{"formula": "Si2Ag6O7 (P2/c, 30 atoms per cell, diffraction)", "source": "measured", "volume of the unit cell": "407.1 Å³, or 13.57 Å³ per atom"}
{"formula": "Ta3Co3C (eta (filled Ti2Ni type), Fd-3m, Z = 16)", "source": "measured", "volume of the unit cell": "1568 Å³, or 14.00 Å³ per atom"}
{"formula": "NiMgSb (C1_b, F-43m, Z = 4)", "source": "measured", "volume of the unit cell": "220.9 Å³, or 18.41 Å³ per atom"}
{"formula": "V3Ga2N (cubic, P4332, Z = 4)", "source": "measured", "volume of the unit cell": "290.1 Å³, or 12.09 Å³ per atom"}
{"formula": "LiMnO2 (Pmmn, 8 atoms per cell, powder, Rietveld refinement)", "source": "measured", "volume of the unit cell": "73.84 Å³, or 9.23 Å³ per atom"}
{"formula": "Zn4B6SeO12 (I-43m, Z = 2, 300 K, diffraction)", "source": "measured", "volume of the unit cell": "453.8 Å³, or 9.87 Å³ per atom"}
{"formula": "HoIr2Si2 (ThCr2Si2-type tetragonal, I4/mmm, Z = 2, 300 K, powder X-ray diffraction)", "source": "measured", "volume of the unit cell": "161 Å³, or 16.10 Å³ per atom"}
{"formula": "C8H9BrOS (P-1, Z = 2, 296 K, diffraction)", "source": "measured", "volume of the unit cell": "434 Å³, or 10.85 Å³ per atom"}
{"formula": "Tl4Cu3B18O44 (Amm2, Z = 2, diffraction)", "source": "measured", "volume of the unit cell": "2395 Å³, or 17.35 Å³ per atom"}
{"formula": "Yb5Si4 (Pnma, Z = 4, 293 K, diffraction)", "source": "measured", "volume of the unit cell": "827 Å³, or 22.97 Å³ per atom"}
{"formula": "CdFe2O4 (Fd-3m, Z = 8, powder, diffraction)", "source": "measured", "volume of the unit cell": "660.5 Å³, or 11.80 Å³ per atom"}
{"formula": "CeCuS2 (P21/c, Z = 4, diffraction)", "source": "measured", "volume of the unit cell": "326.3 Å³, or 20.40 Å³ per atom"}
{"formula": "H6C2SeSCl2 (P21, 24 atoms per cell, 100 K, diffraction)", "source": "measured", "volume of the unit cell": "335.3 Å³, or 13.97 Å³ per atom"}
{"formula": "EuF2 (cubic, Fm-3m, Z = 4)", "source": "measured", "volume of the unit cell": "200.2 Å³, or 16.68 Å³ per atom"}
{"formula": "NaMgH3 (Pnma, Z = 4, 293 K, X-ray powder diffraction)", "source": "measured", "volume of the unit cell": "227.8 Å³, or 11.39 Å³ per atom"}
{"formula": "In2Bi (C32, P6/mmm, Z = 1, disordered)", "source": "measured", "volume of the unit cell": "86.19 Å³, or 28.73 Å³ per atom"}